Sr2Co2Ge2C [C2/m]; DFT (r2SCAN); C44 43.5 GPa; C55 35.1 GPa; C66 35.8 GPa; C15 -3.1 GPa; C25 12.1 GPa; C35 -19.3 GPa
BaCeP₂ [R-3m]; r2SCAN+rVV10; E(VB) − E(VB−1) 0.00 eV
La₅NiRe₃O₁₆ [P-1]; r2SCAN+U; principal component of the electric field gradient at the nickel site 2.61 ×10²¹ V/m²; quadrupole asymmetry parameter for nickel 0.08; modulus of the nickel nuclear quadrupole coupling e²Qq/h 10.2 MHz; highest-frequency Ni NQR line 5.12 MHz
SrAgAlSn₂ [I-4m2]; DFT (r2SCAN); worst-axis ρ_0λ 39.3 ×10⁻¹⁶ Ω m²
Au₃Al [Immm]; r2SCAN+rVV10; cell volume per atom 16.7 Å^3/atom
ScTaIr₂ [Pm]; DFT (r2SCAN); ε_2 at 3 eV excluding the intraband (Drude) term 17; ε_2 at 5 eV excluding the intraband (Drude) term 14
Ba2FeSbS5 [Pnma]; r2SCAN+rVV10; energy above the ground-state hull 0.0 meV atom⁻¹; cohesive energy E_c 4.49 eV atom⁻¹; crystallographic density D_x 4.27 g/cc; ΔE_f with SOC -1.424 eV atom⁻¹
InY₂Ag [P4/mmm]; vdW-DF3-opt1; minimum optical phonon frequency ω_min at the Γ point (imaginary modes negative) 82.05 cm⁻¹
cementite-type Pd₃Si; r2SCAN+D3; a 5.776 Å; cell length b 7.518 Å; length of lattice vector c 5.249 Å; vs lab value: a = 5.735, b = 7.555, c = 5.26 Å (diffraction, on the paper's own axes)
Co4NiPt5 [P4/mmm]; DFT (r2SCAN) (remark: metallic, and in good metals electrons carry most of the heat); bulk/shear modulus ratio 2.33; longitudinal sound velocity 4.75 km/s; v_t 2.48 km/s; Debye sound velocity v_D 2.77 km/s; Debye temperature θ_D 349 K; minimal lattice thermal conductivity (k_min) 0.96 W m-1 K-1
Y₆AlSnC₂ [Fm-3m]; MACE-MPA-0 (machine-learned potential); minimum optical phonon frequency ω_min at the Γ point (imaginary modes negative) 25.08 cm⁻¹
La₂Ru₃Sn₅ [Ibam], 119Sn Mössbauer spectroscopy; DFT (r2SCAN); mean isomer shift δ with respect to CaSnO₃ or SnO₂ 1.82 mm/s
Ca₃SnTe₄ [P4/mmm], Ca vacancy, site 1a at 0 0 0; r2SCAN+rVV10 with HSE06 band edges; (0/−) acceptor level above the valence band 0.00 eV; (0/−) acceptor level below the conduction band 0.97 eV; (−/2−) double acceptor level above the valence band 0.00 eV; (−/2−) double acceptor level below the conduction band 0.97 eV
Ba₃InSe₄Br [I4/mcm], Ba vacancy, site 8h at 0.15 0.65 0; r2SCAN+rVV10 with HSE06 band edges (remark: further charges may be stable); unpaired-spin count for q = +2 0.00; unpaired-spin count for q = 0 0.00; unpaired-spin count for q = -1 1; unpaired-spin count for q = -2 0.00
HgCdO₂(100) (C2/m) with a CuAlS₂(101) (I-42d) overlayer; r2SCAN+rVV10; W_sep 1.02 J/m2; shortest nearest-neighbour distance across the interface 1.77 Å; interface dipole 1.08 eV
amorphous 38ZnO–35.4SnO₂–15.2In₂O₃–11.4Ga₂O₃ (mol%); r2SCAN+rVV10 (remark: a learned potential made the glass); mass density ρ_m 6.32 g/cc